Calculated properties

At the r²SCAN level, Ba2Fe2OS2F2 (I4/mmm) shows a m_h* (ab plane) of 3.9 m_0.

At the HISS level, Y4SeTe5 (C2/m) (remark: doubtful) shows a calculated minimum direct energy gap of 0.706 eV.

According to HSE06, AuNi5 (P4/mmm) (remark: doubtful) has a lowest zone-center optical phonon frequency (negative if imaginary) of -300.7 cm^-1.

At the r²SCAN+rVV10 level, Sb16Te3 (R-3m) shows an electron occupation of the 5p subshell per tellurium atom of 4.2 and a mean energy of the filled tellurium 5p states measured from the Fermi level of -3.39 eV.

According to HSE06, Ce2Te7O17Cl2 (P2/c) has a calculated band gap of 2.8 eV.

At the HSE06 level, a Se vacancy (V_Se) in NaCl-type calcium monoselenide (remark: further charges may be stable) shows a (2+/1+) thermodynamic transition level above the valence band edge of 1.33 eV, a (2+/1+) thermodynamic transition level below the conduction band edge of 1.63 eV, a (1+/0) thermodynamic transition level above the valence band edge of 2.34 eV and a (1+/0) thermodynamic transition level below the conduction band edge of 0.62 eV.

According to r²SCAN, Zr6AlC (R-3) (remark: doubtful) has an electrical resistivity at 300 K of 142 μΩ·cm.

According to r²SCAN+rVV10 with HSE06 band edges, antisite Sn on the Mg sublattice (Sn_Mg) in chalcopyrite SnMgAs2 (I-42d) (at the defect's most favorable μ limit) has a ΔH_f (E_F = E_VBM + E_g/2) of 0.40 eV.

According to r²SCAN, Mg3Y2Ca (P4/mmm) has a zz component of the Ca electric-field-gradient tensor in its principal axis system of -1.09 ×10²¹ V/m², a calcium electric field gradient (EFG) asymmetry parameter of 0.00, a size of the Ca NMR quadrupolar coupling C_Q of 1.07 MHz, a highest zero-field quadrupole resonance frequency of the Ca nuclei of 0.230 MHz, a zz component of the Y electric-field-gradient tensor in its principal axis system of 1.79 ×10²¹ V/m² and an yttrium electric field gradient (EFG) asymmetry parameter of 0.00.

At the r²SCAN level, barium triselenide (BaSe3) (P4/mbm) shows a calculated minimum direct energy gap of 1.249 eV. Experimentally, BaSe3 (P-421m) has a smallest direct gap of 1.7 eV (powder, optical absorption edge).

According to r²SCAN+rVV10 shifted to the HSE06 gap, C6H9ClN2O2 (C2/c) has a refractive index n_c at 589 nm of 1.59, a refractive index at 589 nm normal to the bc plane of 1.77 and a refractive index at 589 nm for light polarized along b of 1.81.

At the r²SCAN level, AlCu6Si (P4/mmm) shows a real part of the dielectric function at 633 nm of -12 and an imaginary part of the relative permittivity at 633 nm of 11.